Compound; Space group; Theory; Result; experimental value
α-Bi2O3; P21/c; r2SCAN, quasi-harmonic to first order; "mean linear thermal expansion at 300 K by r2SCAN 9.3 10⁻⁶/K; mean linear thermal expansion from 300 to 1000 K by r2SCAN 9.3 10⁻⁶/K; mean Grüneisen parameter at 300 K by r2SCAN 0.64; thermal pressure coefficient at 300 K by r2SCAN 1.36 MPa/K"; linear thermal expansion coefficient 11 10⁻⁶/K (powder, 295 to 1003 K, high-temperature X-ray diffraction)
CeNi; Cmcm; r2SCAN, quasi-harmonic to first order; "mean linear thermal expansion at 300 K by r2SCAN 8.84 10⁻⁶/K; mean linear thermal expansion from 300 to 1000 K by r2SCAN 9.3 10⁻⁶/K; mean Grüneisen parameter at 300 K by r2SCAN 0.73; thermal pressure coefficient at 300 K by r2SCAN 1.51 MPa/K"; -
ZrNi2Sb; P63/mmc; r2SCAN, quasi-harmonic to first order; "mean linear thermal expansion at 300 K by r2SCAN 11.7 10⁻⁶/K; mean linear thermal expansion from 300 to 1000 K by r2SCAN 12.2 10⁻⁶/K; mean Grüneisen parameter at 300 K by r2SCAN 2.12; thermal pressure coefficient at 300 K by r2SCAN 5.37 MPa/K; thermal expansion along a at 300 K by r2SCAN 9.0 10⁻⁶/K; thermal expansion along b at 300 K by r2SCAN 9.0 10⁻⁶/K"; -
L10 NiCu; P4/mmm; r2SCAN, quasi-harmonic to first order; "mean linear thermal expansion at 300 K by r2SCAN 13.0 10⁻⁶/K; mean linear thermal expansion from 300 to 1000 K by r2SCAN 14.0 10⁻⁶/K; mean Grüneisen parameter at 300 K by r2SCAN 1.99; thermal pressure coefficient at 300 K by r2SCAN 7.21 MPa/K"; -